| formula | symmetry | system | method | remark | result | measured |
|---|---|---|---|---|---|---|
| InAl<sub>4</sub>As<sub>3</sub>Sb<sub>2</sub> | Imm2 | (010) surface, 4.2 Å film | HSE06 | - | theoretical minimum vertical band gap 2.069 eV | - |
| Heusler Co2TiSn | Fm-3m | - | LDA | - | m<sub>spin</sub>(Co) 0.85 μ_B; m<sub>spin</sub>(Ti) 0.01 μ_B | ordered moment = 1.03 μB (for Co, Moment per Co) |
| ZnV<sub>2</sub>O<sub>4</sub> | R3m | spins ferromagnetic | r2SCAN | - | total magnetic moment per atom 0.57 μB per atom | - |
| C16H13ClO2 | P21 | - | r2SCAN+rVV10 | - | Bader partial charge averaged over C sites 0.11 e; Bader partial charge averaged over H sites 0.07 e; Bader partial charge averaged over O sites -1.18 e; Bader partial charge averaged over Cl sites -0.27 e | - |
| PtSi | P4/nmm | - | r2SCAN | - | formation energy from the elements -0.62 eV/atom | PtSi (Pnma): formation enthalpy = -120 kJ/mol (298.15 K) |
| Mn2YO5 | Pbam, #55 | - | r2SCAN+U | - | bulk modulus B 175 GPa | - |
| Ca<sub>3</sub>PuO<sub>6</sub> | R-3 | - | r2SCAN | - | effective DOS N<sub>v</sub> (T = 300 K) 6e+20 cm⁻³; energy separation to the next valence band of the same spin 0.00 eV; magnitude of the VBM offset between spin channels 1.26 eV | - |
| Ti<sub>2</sub>AgGa | P4/mmm | - | r2SCAN | - | Fermi-level density of states 0.66 per eV per atom | - |
| ordered In<sub>0.5</sub>Al<sub>0.5</sub>Se | C2/c | - | WC | - | formation energy from the elements -0.70 eV/atom | - |
| Ba<sub>3</sub>Al<sub>2</sub>P<sub>4</sub> | Pnma | at 600 K | r2SCAN+rVV10 | - | lattice thermal conductivity (κ<sub>l</sub>) along [100] 0.85 W/m·K; κ<sub>L</sub> along b 1.2 W/m·K; c-axis lattice thermal conductivity 0.96 W/m·K | - |
| K<sub>2</sub>Zn<sub>4</sub>Mn<sub>2</sub>Si<sub>4</sub>O<sub>15</sub> | Imm2 | - | r2SCAN+U and HSE06 | - | highest LO frequency of the IR-active modes 1097 cm-1 | - |
| La<sub>2</sub>AgGa | Fm-3m | - | r2SCAN | - | C44 25.17 GPa; Poisson's ratio from the Hill-averaged bulk and shear moduli 0.340; longitudinal sound velocity v<sub>l</sub> (polycrystalline) 3.429 km/s; speed of sound (shear waves, polycrystal) 1.690 km/s; Θ<sub>D</sub> (elastic) 187.0 K | - |
| KBC<sub>4</sub>N<sub>4</sub> | I4<sub>1</sub>/a | - | r2SCAN | - | Bader partial charge averaged over K sites 0.91 e; Bader partial charge averaged over B sites 2.13 e; Bader partial charge averaged over C sites 0.59 e; Bader partial charge averaged over N sites -1.35 e | - |
| TaRu7 | Fm-3m | - | r2SCAN | - | formation energy from the elements -0.04 eV/atom | - |
| NbWPd | P4/nmm | - | r2SCAN | - | principal EFG component V<sub>zz</sub> at the Pd site -7.56 ×10²¹ V/m²; EFG asymmetry (Pd) 0.00; abs(C<sub>Q</sub>) for Pd 121 MHz; maximum palladium nuclear quadrupole resonance (NQR) frequency 36.2 MHz | - |
| chalcopyrite AgAlSe<sub>2</sub> | - | +0.5% uniaxial strain along [001] | HSE06 | - | atomic volume 24.8 Å³/atom | unstrained AgAlSe2 (I-42d): volume = 23.83 Å³/atom (diffraction) |
| hexagonal Pd<sub>2</sub>Ge | P-62m | holes | r2SCAN + spin-orbit coupling | The undoped crystal's own electrons and holes change the coefficient by 10 μV/K or more up to 10²¹ per cm³ at 300 K, up to 10²¹ at 600 K and up to 10²¹ at 900 K, and the second set's often at heavier doping and lower temperature too. Those values hang on the overlap, and on giving electrons and holes the same relaxation time. HSE06 gives these bands no gap | thermopower at 900 K for a doping level of 1e+18 cm⁻³ 10 uV/K; thermopower at 900 K for a doping level of 1e+19 cm⁻³ 10 uV/K; thermopower at 900 K for a doping level of 1e+20 cm⁻³ 10 uV/K; thermopower at 900 K for a doping level of 1e+21 cm⁻³ 10 uV/K | - |
| MgCuInTe2S | Cm | - | HISS | - | atomic volume 27.8 Å³/atom | - |
| half-Heusler ScRhTe | - | +2.25% biaxial strain in the (001) plane, other dimensions held | TPSSh | - | theoretical minimum vertical band gap 0.675 eV; E<sub>strain</sub> 15.10 meV/atom; mean biaxial stress (tension positive) 5.450 GPa | - |
| Ba<sub>2</sub>Ru<sub>3</sub>O<sub>8</sub> | C2/m | - | r2SCAN | - | formation energy from the elements -1.77 eV/atom | - |
| C<sub>24</sub>H<sub>24</sub>N<sub>2</sub>O<sub>8</sub> | P-1 | - | r2SCAN+rVV10 shifted to the HSE06 gap | - | n (λ = 589 nm, E at 23° to b) 1.55; real part of the refractive index at 589 nm with the electric field 30° off the a axis 1.86; refractive index at 27° from [001] at a wavelength of 589 nm 2.17 | - |
| EuGa<sub>2</sub>Si<sub>2</sub>O<sub>8</sub> | P-3 | at 600 K | r2SCAN | - | κ<sub>L</sub> 1.4 W/m·K; isotopically pure lattice thermal conductivity 1.4 W/m·K; polycrystalline lattice thermal conductivity (100 nm grain size) 1.3 W/m·K; lattice component of thermal diffusivity 0.55 mm²/s; volumetric heat capacity at constant volume 2.58 MJ/(m³ K); C<sub>v</sub>-weighted anharmonic phonon linewidth as % of frequency 6.6 | - |
| hexagonal BN | - | boron vacancy (V<sub>B</sub>), in the growth that favours it most | r2SCAN+rVV10 with HSE06 band edges | The perfect crystal gains by a distortion that a defect or a carrier set off in another calculation, so it is probably unstable at 0 K, and these numbers are for the undistorted form | defect formation energy at mid-gap 7.51 eV | - |
| AlTi<sub>3</sub>S<sub>6</sub> | P-1 | - | r2SCAN | - | occupation n_3p per Al atom 1.7; occupation n_3d per Ti atom 2.7; occupied Ti 3d band centre relative to the VBM -3.11 eV; occupation n_3p per S atom 4.7; occupied S 3p band centre relative to the VBM -4.12 eV | - |
| Ba3La2UP6 | C2/m | - | r2SCAN+rVV10 | - | E_above_hull 43 meV/atom; cohesion energy 4.94 eV/atom; mass density 5.25 g/cm3; heat of formation with spin-orbit effects included -1.418 eV/atom | - |
| CdI2-type TiCl2 | P-3m1 | (0001) surface, ending in Cl over Ti | r2SCAN+U+rVV10 | - | displacement of surface chlorine atoms away from the middle of the slab 0.02 angstrom | - |
| Ge<sub>4</sub>Sn<sub>2</sub>STe<sub>5</sub> | P3m1 | - | r2SCAN | - | bulk modulus B 31 GPa | - |
| InGa2P3 | Cmc21 | +2.4% biaxial strain in the (100) plane | r2SCAN | - | unit cell dimension a 3.890 angstrom; b-axis length 21.06 angstrom; lattice parameter c 6.664 angstrom; mass density 4.224 g/cm3; mean nearest-neighbour distance 2.419 angstrom; d<sub>min</sub>(P–first shell) 2.391 angstrom | - |
| VFeCoGa | F-43m | -1.6% biaxial strain in the (001) plane | SevenNet-0 (machine-learned potential) | - | wavenumber of the lowest-lying optical phonon at the Brillouin zone centre (negative if imaginary) 44.93 cm-1 | - |
| ordered Bi<sub>2</sub>Se<sub>1.5</sub>S<sub>1.5</sub> | Pmc2<sub>1</sub> | substitutional nitrogen on the sulfur site (N<sub>S</sub>), site 2a at 0 0.31 0.87 | HSE06 | further charges may be stable | E(3+/+) - E<sub>VBM</sub> 0.67 eV; E<sub>CBM</sub> - E(3+/+) 1.01 eV; E(+/-) - E<sub>VBM</sub> 0.77 eV; E<sub>CBM</sub> - E(+/-) 0.91 eV | - |
| BaAl<sub>2</sub>Si<sub>2</sub>O<sub>8</sub> | C2/c | - | r2SCAN | - | bulk modulus B 91 GPa | - |
| KNaEuTaO<sub>5</sub> | P4/nmm | - | r2SCAN | - | first moment of the normalized potassium partial phonon density of states 109 cm-1; first moment of the normalized sodium partial phonon density of states 240 cm-1; first moment of the normalized europium partial phonon density of states 133 cm-1; first moment of the normalized tantalum partial phonon density of states 189 cm-1; first moment of the normalized oxygen partial phonon density of states 415 cm-1 | - |